Calculated properties

Within r²SCAN, Ga3 La2 Pd5 (space group Ibam) is found to have a resistivity–mean free path product along the worst axis of 26.3 ×10⁻¹⁶ Ω m². MgCdTe2 (space group P-4m2) was studied in r²SCAN, where its a-axis length equals 4.612 Å, its c lattice constant equals 6.482 Å, its density equals 4.721 g cm⁻³, its mean distance to the closest neighbouring atom equals 2.807 Å, its min. Cd–1NN distance equals 2.842 Å and its distance from Cd to its farthest first-shell neighbor equals 2.842 Å. Within DD-RSH-CAM, Al1 B1 N2 (space group Pmn21) is found to have a calculated VBM–CBM gap of 6.51 eV. Within HSE06, beta-FeB is found to have a formation energy of -0.16 eV per atom. When it is measured, the formation enthalpy is -73 kJ/mol (quoted from thermochemical reference data). Pd2 Si1 (space group P-62m) (ε_[11-20] = +1.5%, uniaxial) was studied in r²SCAN, where its calculated VBM–CBM gap equals 0.00 eV. In the lab, unstrained Pd2 Si1 (P-62m) shows a band gap of 0 eV (a metal, no gap). C2 F6 O6 S2 Zn1 (space group R-3) was studied in r2SCAN+rVV10, where its E above hull equals 127 meV atom⁻¹, its cohesive energy of the solid equals 4.29 eV per atom and its density equals 2.88 g cm⁻³. PtSeTe on PtTe2 was studied in r2SCAN+rVV10, where its interlayer binding energy equals 14.3 meV/Å², its interlayer separation equals 3.78 Å and its interfacial dipole shift equals -0.0335 eV. Within HSE06, TaTi2Al4 (space group I4/mmm) is found to have a formation energy of -0.33 eV per atom.